r2SCAN+rVV10 run on AsS2Sn6Te3 (C2/m) finished: field gradient Vzz (As) = -4.67 ×10²¹ V/m², field gradient's asymmetry (As) = 0.32, quadrupole coupling size (As) = 35.1 MHz, highest NQR line (As) = 17.9 MHz, field gradient Vzz (S) = -2.01 ×10²¹ V/m², field gradient's asymmetry (S) = 0.24
SCAN run on BeLi2Si (F-43m) finished: mean electron mass = 0.40 m_e
r2SCAN run on O7SbSc3 (Cmcm) finished: energy above hull = 59 meV/atom, cohesive energy = 6.23 eV/atom, density = 4.86 g/cm³, formation energy with spin-orbit coupling = -3.092 eV/atom
r2SCAN run on Ag3Mg2Y (P4/mmm) finished: mean Bader basin volume (Y) = 16.8 Å³, mean Bader basin volume (Mg) = 6.6 Å³, mean Bader basin volume (Ag) = 30.0 Å³
r2SCAN run on Ir2NiSi (I4/mcm) finished: elastic constant (C11) = 445 GPa, elastic constant (C12) = 194 GPa, elastic constant (C13) = 185 GPa, elastic constant (C33) = 470 GPa, elastic constant (C44) = 76.8 GPa, elastic constant (C66) = 140 GPa
HSE06 run on F6SrTc (R-3) finished: theoretical least direct gap = 5.85 eV
DD-RSH-CAM run on AgNa3O2 (Ibam), hydrogen in an interstitial position (H_i) finished: transition level above valence band (+1/0) = 2.43 eV, transition level below conduction band (+1/0) = 1.15 eV, transition level above valence band (0/-1) = 3.02 eV, transition level below conduction band (0/-1) = 0.56 eV
Boltzmann equation in PET-MAD, on a structure that the potential relaxed and DFT didn't run on CaNb2O4 (Pbcm), temperature: 300 finished: share of the lattice thermal conductivity that is tunnelling between modes at 300 K by the Boltzmann equation in a learned potential = 1.70 %, share of the heat-carrying phonons' scattering that is by four-phonon collisions at 300 K by the Boltzmann equation in a learned potential = 5.4 %, free path beyond which half of the heat is carried at 300 K by the Boltzmann equation in a learned potential = 49.9 nm, lattice thermal conductivity along a at 300 K by the Boltzmann equation in a learned potential = 17.75 W/(m K), lattice thermal conductivity along b at 300 K by the Boltzmann equation in a learned potential = 21.98 W/(m K), lattice thermal conductivity along c at 300 K by the Boltzmann equation in a learned potential = 6.58 W/(m K)
r2SCAN and r2SCAN+rVV10 run on Sr5CaS6 (C2/m) finished: highest polar longitudinal frequency = 304 cm-1
r2SCAN run on Al2BiLaS6 (Pmn2_1) finished: density = 4.35 g/cm³, energy above competing phases = 78 meV/atom, cohesive energy = 4.42 eV/atom
r2SCAN run on In8Sr3 (Immm) finished: reflectance (450 nm) = 55 %, reflectance (550 nm) = 55 %, reflectance (633 nm) = 57 %, reflectance (650 nm) = 58 %
PBEsol run on Ga2GeMg3O8 (Cm), neutral magnesium on the gallium site (Mg_Ga) (site 2 of 2), 28-atom cell (remark: doubtful) finished: theoretical widest gap near the Fermi level = 2.495 eV
r2SCAN run on CoGeSc2Si (C2/m) finished: log moment slope with log volume = 4.32, hydrostatic bulk modulus = 116 GPa
r2SCAN+rVV10 run on Sn0.857Mo0.143S2 (P-3m1), configurationally random alloy finished: mixing energy = 21.7 meV/atom, interaction parameter = 0.531 eV per shared site, net spin moment = 0.03 μB/atom, density = 4.39 g/cm³, volume above Vegard's law = 1.7 %
r2SCAN run on CrIr2Zn2 (I4/mmm) (remark: metallic, and in good metals electrons carry most of the heat) finished: bulk over shear modulus = 2.24, longitudinal sound speed = 4.72 km/s, transverse sound speed = 2.50 km/s, mean sound speed = 2.79 km/s, Debye temperature = 349 K, minimum lattice thermal conductivity = 0.95 W/(m K)
r2SCAN with spin–orbit coupling run on BaCuS3Y (Cmcm), free carriers (electrons) finished: Seebeck coefficient at 300 K (doping 1e+18 per cm³) = -441 μV/K, Seebeck coefficient at 300 K (doping 1e+19 per cm³) = -247 μV/K, Seebeck coefficient at 300 K (doping 1e+20 per cm³) = -89 μV/K
r2SCAN+rVV10 run on La0.9Al0.1Ox glass (remark: a learned potential made the glass) finished: density = 5.97 g/cm³
r2SCAN run on CCo2GeLa2Sn (Cm) finished: electrons per atom (filled shells, La 5d) = 2.1, electrons per atom (filled shells, La 4f) = 0.2, band centre from the Fermi level (filled shells, La 4f) = -1.92 eV, electrons per atom (filled shells, Co 3d) = 7.9, band centre from the Fermi level (filled shells, Co 3d) = -1.97 eV, electrons per atom (filled shells, Sn 5s) = 1.4
r2SCAN run on AsPbPd5 (P4/mmm), -2.4% biaxial strain in the (001) plane, other dimensions held (remark: doubtful) finished: density of states within about 0.2 eV of the Fermi level = 0.373 states/eV per atom, energy relative to the unstrained cell = 22.02 meV/atom
r2SCAN run on Y2CoIr4P3 (P-4m2) finished: energy of formation = -0.98 eV/atom
r2SCAN run on Ca2In8Ni (P4/mmm) finished: permittivity at 633 nm (ε1) = -21, permittivity at 633 nm (ε2) = 22
r2SCAN run on AuCa2Ga3Zn4 (P-4m2) finished: volume = 19.0 Å³/atom
r2SCAN+rVV10 run on C26H34N4O10 (P-1) finished: hole mass (along b) = 19 m_e
r2SCAN shifted to the HSE06 gap run on Ra2LaTaO6 (C2/m) finished: refractive index at long wavelengths = 2.03, electronic permittivity = 4.11, refractive index at 589 nm = 2.07, birefringence at long wavelengths = 0.007, birefringence at 589 nm = 0.008, Abbe number = 37
r2SCAN+rVV10 run on Ba6PdAs2N (P21/c) finished: nearest neighbours (Ba–N) = 2.71 Å, nearest neighbours (Ba–Pd) = 3.10 Å, nearest neighbours (Ba–As) = 3.27 Å
RPBE run on demicheleite-(Cl) (bismuth sulfide chloride) (Pnma) (remark: it relaxed far from the starting structure) finished: energy of formation = -0.64 eV/atom; vs observed: formation enthalpy = -207.5 kJ/mol (powder, 298 K, decomposition pressure measurements)
PBEsol run on Cs3MnO4 (I-42m) (remark: doubtful: two programs disagree under PBEsol) finished: mean electron mass = 2.77 m_e
r2SCAN+rVV10 run on AgAtIn2Te3 (Cm) finished: distance to the next valence band = 0.17 eV
r2SCAN+rVV10 run on AlN(10-10) [P6_3mc] deposited on YAlO3(110) [Pnma] finished: work of separation = 2.55 J/m², shortest distance across = 1.79 Å, interface dipole = 0.376 eV
r2SCAN run on amorphous Ta70Si17Hf13 oxide (remark: a learned potential made the glass) finished: static dielectric constant = 14.964
PBEsol run on CN5NbZr5 (P4/mmm), neutral zirconium-site vacancy (V_Zr) (next to 1 C and 5 N), 48-atom cell, from the pure elements finished: defect formation energy = 4.60 eV
r2SCAN run on gamma′-tetrairon nitride (Pm-3m) finished: wavelength (dip in reflectance) = 400 nm, reflectance (dip in reflectance) = 43 %